When La2Mg4NiIr [Amm2] is calculated with DFT (r2SCAN) (remark: metallic, and in good metals electrons carry most of the heat), the bulk over shear modulus is 2.42, the longitudinal sound speed is 3.99 km/s, the transverse sound speed is 2.06 km/s, the mean sound speed is 2.30 km/s, the Debye temperature is 243 K and the minimum lattice thermal conductivity is 0.56 W/(m K).
We ran r²SCAN+rVV10 on Eu3GaP3 [Cmce] and found that its electrons per atom (filled shells, Eu 5d) is 1.5, its electrons per atom (filled shells, Eu 4f) is 6.8, its band centre from the Fermi level (filled shells, Eu 4f) is -0.34 eV, its electrons per atom (filled shells, Ga 4s) is 0.9, its band centre from the Fermi level (filled shells, Ga 4s) is -8.26 eV and its electrons per atom (filled shells, Ga 4p) is 1.8.
We ran r²SCAN+U on lithium manganate [C2/m] and found that its magnetisation is 0.50 T.
We ran hybrid DFT (HSE06) on Hf vacancy in Hf3SiO8 [I-42m] (site 4d at 0 0.5 0.25) and found that its transition level above valence band (+1/0) is 1.33 eV, its transition level below conduction band (+1/0) is 4.99 eV, its transition level above valence band (0/-1) is 1.78 eV, its transition level below conduction band (0/-1) is 4.54 eV, its transition level above valence band (-1/-4) is 1.81 eV and its transition level below conduction band (-1/-4) is 4.51 eV.
We ran GFN1-xTB (tight binding) on ordered InAs0.8Sb0.2 [R3m] (under 1.5 GPa pressure) (remark: without LO-TO splitting) and found that its top optical phonon is 243 cm-1.
When amorphous Ni71Nb29 is calculated with DFT (r2SCAN) (remark: a learned potential made the glass; some cells are partly ordered), the harmonic heat capacity (500 K) is 0.354 J/(g K) and the harmonic heat capacity (600 K) is 0.357 J/(g K).
When ordered MgVI1.5Br2.5 [Cm] is calculated with SCAN0 (remark: not the ground state), the largest spin moment on one atom is 2.696 μB.
We ran r²SCAN+rVV10 on Pb(001) in contact with orthorhombic perovskite-type SrHfO3(001) and found that its spacing is 2.44 Å.
We ran DFT (r2SCAN) on Li10N3Br [P-6m2] and found that its quadrupole coupling size (Br) is 15.3 MHz and its highest NQR line (Br) is 7.63 MHz.
When a Li-for-Mg substitution (LiMg) in MgZn2(AsO4)2 [P21/c] (at the allowed chemical potentials that minimize its formation energy) is calculated with r²SCAN with HSE06 band edges (remark: further charges may be stable), the formation energy with Fermi level at valence band top (charge 0) is 2.32 eV and the formation energy with Fermi level at valence band top (charge -1) is 3.83 eV.
We ran DFT (r2SCAN) on Y2CuGe [Amm2] and found that its absorption of a small sphere in water (400 to 700 nm) is 20 μm²/μm³ and its absorption of a small sphere in water (700 to 1350 nm) is 6.8 μm²/μm³.
When LaSc(PO4)2(10-12) surface [P-3m1] (top layer O, then PO3, from the bulk band edges) is calculated with DFT (r2SCAN), the surface electron affinity is 3.10 eV.
We ran HSE06+SOC on electrons in Y2HfO5 [Cmcm] and found that its Seebeck coefficient at 600 K (doping 1e+18 per cm³) is -498 μV/K, its Seebeck coefficient at 600 K (doping 1e+19 per cm³) is -303 μV/K and its Seebeck coefficient at 600 K (doping 1e+20 per cm³) is -129 μV/K.
We ran vdW-DF-cx on Cs2AsCl5 [I4mm] (fixed Fr2AsCl5 cell) and found that its calculated smallest direct gap is 3.267 eV.
When an interstitial H atom (H(i)) in orthorhombic barium carbonate [Pnma] is calculated with r²SCAN with HSE06 band edges, the transition level above valence band (+1/-1) is 3.47 eV and the transition level below conduction band (+1/-1) is 2.80 eV.
When C10H12CdO8 [C2/c] is calculated with r²SCAN+rVV10, the energy of formation is -0.61 eV/atom.
We ran r²SCAN+rVV10 on La2AuSb4 [P-4m2] and found that its unscreened plasma energy of free electrons is 4.56 eV, its least unscreened plasma energy over polarisations is 1.82 eV, its lowest plasmon is 13.86 eV, its sunlight absorbed by an opaque piece is 45 %, its daylight through a 10 nm film is 37 % and its width of hyperbolic range is 0.13 eV.
When Sn2PtS3Se3 [P3m1] (ε_[0001] = -2.4%, uniaxial) is calculated with r²SCAN+D3(BJ), the lowest optical phonon at the zone centre (negative if imaginary) is 23.71 cm⁻¹.
We ran PET-OMat-S (machine-learned potential) on L10 NiPt and found that its volume is 13.3 Å³/atom.
When Sr2CaAl [P4/mmm] is calculated with DFT (PBEsol), the calculated band gap is 0.00 eV.
When BiZrCl2 [P-1] is calculated with r²SCAN+rVV10, the electron mass (at 7° from a) is 0.27 m_e, the electron mass (at 17° from [1−10]) is 2.7 m_e and the electron mass (at 15° from the normal to the ab plane) is 5.7 m_e.
We ran r²SCAN shifted to the HSE06 gap on Cs2BaPu2O7 [I4/mmm] and found that its onset of direct absorption at 1 per μm is 2.97 eV, its calculated onset above band gap is 0.22 eV, its onset of direct absorption at 10 per μm is 3.65 eV, its direct absorption at 589 nm is 0.00 per μm and its efficiency of an ideal solar cell 0.5 μm thick by direct absorption is 4.5 %.
We ran r²SCAN+rVV10 on Na4SiSe4 [Pnma] and found that its shear modulus is 12.3 GPa, its Young's modulus is 31.3 GPa, its Poisson ratio is 0.27, its density is 3.17 g/cm³, its hydrostatic bulk modulus is 22.2 GPa and its universal anisotropy index is 0.31.
We ran DFT (r2SCAN) on CuIrSiS4(101) surface [Imma] (top layer half a plane of Si, then Cu) and found that its outer atoms move out from slab middle (Si) is 0.04 Å.
We ran r²SCAN+rVV10 on C8H18Cl2N6O4Pt [P-1] and found that its volume is 9.2 Å³/atom. Experiment gives it a volume of 9.93 Å³/atom (293 K, diffraction).
We ran r²SCAN+rVV10 with HSE06 band edges on Ibam SiS2(110) on Fm-3m SrO(100) and found that its valence offset (film less substrate) is -1.84 eV and its conduction offset (film less substrate) is -2.74 eV.
We ran r²SCAN+rVV10 on C16H10Br2F4N6O2 [P-1] and found that its electron density of states mass is 3.4 m_e, its effective density of conduction states at 300 K is 1.6e+20 per cm³, its distance to the next conduction band is 0.15 eV, its hole mass is 4.6 m_e, its hole density of states mass is 7.2 m_e and its effective density of valence states at 300 K is 4.8e+20 per cm³.
When KPt2Se3 [R-3m] is calculated with HSE06+SOC, the undoped Seebeck coefficient (900 K) is -533 μV/K.
When CsLiN2H4S2O6 [P-1] is calculated with DFT (r2SCAN), the hole mass (along a) is 3.7 m_e and the hole mass (at 13° from [011]) is 32 m_e.
We ran r²SCAN with HSE06 band edges on C on O's site in BiBO3 [P21/c] (site 4e at 0.43 0.61 0.33, in the growth that favours it most) (remark: further charges may be stable) and found that its formation energy with Fermi level at valence band top (charge +2) is 1.48 eV, its formation energy with Fermi level at valence band top (charge +1) is 3.05 eV, its formation energy with Fermi level at valence band top (charge 0) is 5.04 eV and its formation energy with Fermi level at valence band top (charge -1) is 7.27 eV.
We ran r²SCAN with HSE06's shift on amorphous Ta2O5-WO3 (molar ratio 86.9:13.1) (remark: a learned potential made the glass) and found that its calculated Tauc gap is 4.433 eV and its refractive index at 633 nm is 2.100.
When MgNi4Si6 [I-42m] is calculated with DFT (r2SCAN), the unscreened plasma energy of free electrons is 4.28 eV, the least unscreened plasma energy over polarisations is 3.12 eV, the lowest plasmon is 19.55 eV, the sunlight absorbed by an opaque piece is 42 %, the daylight through a 10 nm film is 31 % and the width of hyperbolic range is 0.00 eV.